Simulation summary

formula	space group	system	functional	volume per atom [A^3/atom]	observed
KAlSiO₄	No. 82	-1.5% biaxial strain in the (001) plane	PET-MAD-S 1.6 (machine-learned potential)	15.1	unstrained KAlSiO4 (P63): volume = 14.35 Å³/atom (diffraction)
Ca₂Pd₅Sn₃	No. 36	-	r2SCAN	20.0	-
ordered Al₀.₅Ga₀.₅Ge₂Sb	No. 82	-	r2SCAN	26.2	-
nickel stannate	No. 148	-	HSE06	11.1	-
SrIr2Zn3	P6/mmm	-	r2SCAN	17.8	-
K₅PdAgO₂	No. 123	-1% uniaxial strain along [001]	HSE06	29.4	-
Ti₆VO₁₂	No. 2	-	r2SCAN+U	10.2	-
Zn₂Ga₂Bi	No. 139	-	r2SCAN	19.5	-
HfAgIn	No. 59	-	r2SCAN	20.4	-
SnZnO₂	No. 11	-	MACE-MPA-0+D3(BJ) (machine-learned potential)	14.5	-
Mg2Ge3ZnS6	P2/m	-	PBEsol	17.9	-
CaYHf₂N₄	No. 10	-	r2SCAN	12.8	-